Simulation summary

SrRuO4 (Cmc21) by r2SCAN -> volume 13.9 Å³ per atom
LiSnSb (#129) by r2SCAN -> width of the hyperbolic range of photon energy 0.00 eV, chroma C* 2, lightness L* 92, redness a* 0.00, yellowness b* 1, share of sunlight that a flat surface absorbs 21 %
NiMn2Cr2O8 (#2) by r2SCAN -> calculated least direct gap 0.80 eV
ordered W0.5Mo0.5Se2 (#187), iron substitutional on molybdenum (Fe_Mo), under -1.6% of biaxial strain in the (0001) plane, 1 in 4 by PBE (remark: doubtful: it includes the strain energy of another functional's geometry) -> substitution energy 2.27 eV
Lu4ScGaAl2O12 (#146) by PBEsol -> lattice constant a 5.318 Å, lattice constant c 28.01 Å, density 7.701 g/cm³, mean distance to the nearest neighbour 1.999 Å, shortest distance from O to its first shell of neighbours 1.937 Å, longest distance from O to its first shell of neighbours 2.301 Å
4H-CdI2 (P63mc) by r2SCAN+rVV10 -> calculated least direct gap 2.77 eV; vs experiment: smallest direct gap 3.8 eV (at an unstated temperature, by optical reflectivity, on a single crystal)
sodium tellurate(IV) (#9) by r2SCAN -> density 4.13 g/cm³, cohesive energy 3.73 eV/atom
K4Ag2O (I4/mmm) by r2SCAN -> calculated band gap 0.97 eV